Computed values

Hg6GeS8 (space group P-42m)
functional: r2SCAN+rVV10
heat of formation: -0.24 eV/atom

BaPd2Si (space group Pnma)
functional: r²SCAN
wavelength of the reflectance dip: 450 nm
reflectance at the local minimum of the reflection spectrum: 38 %

SrSc2O4 (space group Cmcm)
functional: r²SCAN
O rms displacement from equilibrium along a, ⟨u_a²⟩^(1/2), at 298 K: 0.073 Å
u_rms(O) along b at 298 K: 0.074 Å
O c-axis RMS displacement at 298 K: 0.073 Å

Au2SbS2 (space group C2/m)
functional: r2SCAN+SOC
remark: The undoped crystal's own electrons and holes change the coefficient by 10 μV/K or more up to 10¹⁸ per cm³ at 600 K and up to 10¹⁹ at 900 K, and the second set's often at heavier doping and lower temperature too. Those values, of which some even have their sign reversed, hang on the gap, and on giving electrons and holes the same relaxation time. r2SCAN usually makes a gap too narrow. HSE06 gives these bands a gap of 1.18 eV
Seebeck coefficient along the maximum-conductivity direction at zero doping and T = 600 K: -503 uV/K
Seebeck coefficient along the maximum-conductivity direction at zero doping and T = 900 K: -363 uV/K
S (undoped, second-best conducting axis, 600 K): -488 uV/K
S (undoped, second-best conducting axis, 900 K): -341 uV/K
Seebeck coefficient α without doping (third most conductive axis, T = 600 K): 734 uV/K
Seebeck coefficient α without doping (third most conductive axis, T = 900 K): 560 uV/K

MgCd2S3 (space group Imm2), 300 K
functional: r²SCAN
lattice thermal conductivity along the a axis within a single 100 nm grain: 5.7 W m-1 K-1
κL along b in a single 100 nm grain: 3.0 W m-1 K-1
single-grain lattice thermal conductivity κl (c axis, 100 nm grain): 3.3 W m-1 K-1

Ni5GaP2 (space group Immm)
functional: r²SCAN
unscreened Drude ħω_p: 4.60 eV
lowest principal unscreened plasma frequency: 3.91 eV
lowest bulk plasmon energy: 20.24 eV
localized surface plasmon resonance quality factor −ε1/ε2 at 633 nm: 0.53
solar absorptance αs (opaque): 37 %
visible light transmittance of a 10 nm film: 36 %

full-Heusler Pd2HfIn
functional: PET-OMat (a learned potential that was trained on PBE), at its own relaxed structure and not DFT's
heat of formation: -0.68 eV/atom

CdAsP (112) (space group I212121)
functional: r²SCAN
surface energy γ: 0.56 J/m2

Zr2AgCu (space group P4mm)
functional: MS-PBEl
cell volume per atom: 18.7 A^3/atom

SrAuIn (space group Pnma)
functional: r²SCAN
Sr 4d PDOS at EF (states/eV/Sr atom): 0.35
Au 5d PDOS at EF (states/eV/Au atom): 0.056
In 5s PDOS at EF (states/eV/In atom): 0.044
In 5p PDOS at EF (states/eV/In atom): 0.57

Sr2YFe3O9 (space group P-3m1)
functional: CHGNet 0.3.0 (machine-learned potential)
cell volume per atom: 11.8 A^3/atom

POFCl2 (space group P21/c), pressure: 8 GPa
functional: r2SCAN+D3(BJ)
maximum distance from P to its first-shell neighbors: 1.526 Å
ΔV/V: -25.74 %

SbTeSe (space group C2/m)
functional: r2SCAN+SOC
remark: The undoped crystal's own electrons and holes change the coefficient by 10 μV/K or more up to 10¹⁹ per cm³ at 300 K, up to 10²⁰ at 600 K and up to 10²⁰ at 900 K, and the second set's often at heavier doping and lower temperature too. Those values, of which some even have their sign reversed, hang on the overlap, and on giving electrons and holes the same relaxation time. r2SCAN can close a real gap. HSE06 gives these bands a gap of 0.21 eV
Seebeck coefficient along the maximum-conductivity direction at zero doping and T = 300 K: -72 uV/K
Seebeck coefficient along the maximum-conductivity direction at zero doping and T = 600 K: -88 uV/K
Seebeck coefficient along the maximum-conductivity direction at zero doping and T = 900 K: -119 uV/K
S (undoped, second-best conducting axis, 300 K): 152 uV/K
S (undoped, second-best conducting axis, 600 K): 161 uV/K
S (undoped, second-best conducting axis, 900 K): 135 uV/K

ZnZr4In5 (space group P4/mmm)
functional: LAK
remark: doubtful: it includes the strain energy of another functional's geometry
heat of formation: -0.22 eV/atom

phenacite-type Ge3N4, 300 K
functional: r²SCAN
phonon thermal conductivity along the a axis: 39 W m-1 K-1
lattice thermal conductivity along the b axis: 39 W m-1 K-1
lattice thermal conductivity κl in the c direction: 100 W m-1 K-1

NaCl-type TbAs (100) contact to monoclinic HfO2 (111)
functional: r2SCAN+rVV10 with HSE06 band edges
remark: this method failed a lab check: a barrier's change between two metals on one substrate; 4f levels left out
n-type SBH: 1.53 eV
p-type SBH: 4.13 eV

MnFe5Pd2 (space group Pmmm), -2% biaxial strain in the (001) plane
functional: PBEsol+DMFT
maximum long-time d-shell magnetic moment in the paramagnetic phase: 3.732 μB
instantaneous d-shell moment (maximum over sites): 3.855 μB

CsNbB2O6 (space group Pmn21)
functional: PBE0
lattice parameter along the a axis: 7.560 Å
b: 4.026 Å
c-axis length: 9.780 Å
expt.: a = 7.527, b = 3.988, c = 9.717 Å (diffraction, on the paper's own axes)

SrO2 (space group C2/c)
functional: r²SCAN
remark: doubtful: the differences between the cells may be largely numerical noise or rounding
electron effective mass m*: 1.04 m_e

film of Al3Sc (111) on ε-TaN-structured TaN (10−11)
functional: r2SCAN+rVV10
remark: this method failed its lab check
ideal work of separation: 2.73 J/m2
min(W_sep, 2γ_metal): 2.73 J/m2
Young–Dupré contact angle: 35 degrees

Ba4Mg2AgAuSn4 (space group Imm2)
functional: rev-vdW-DF2
remark: doubtful: it includes the strain energy of another functional's geometry
heat of formation: -0.56 eV/atom

Ti2CrNiRh2Al2 (space group P-4m2)
functional: r²SCAN
incompressibility: 173 GPa

clinopyroxene MgGeO3
functional: r²SCAN
average linear coefficient of thermal expansion (CTE) at 1000 K: 10.4 ppm/K
average linear coefficient of thermal expansion (CTE) at 1300 K: 10.6 ppm/K

K2Li2ZrTe4 (space group C222)
functional: PET-OMat-S+D3(BJ) (machine-learned potential)
lowest q = 0 optical phonon frequency ν_opt (minus sign if imaginary): 31.15 cm^-1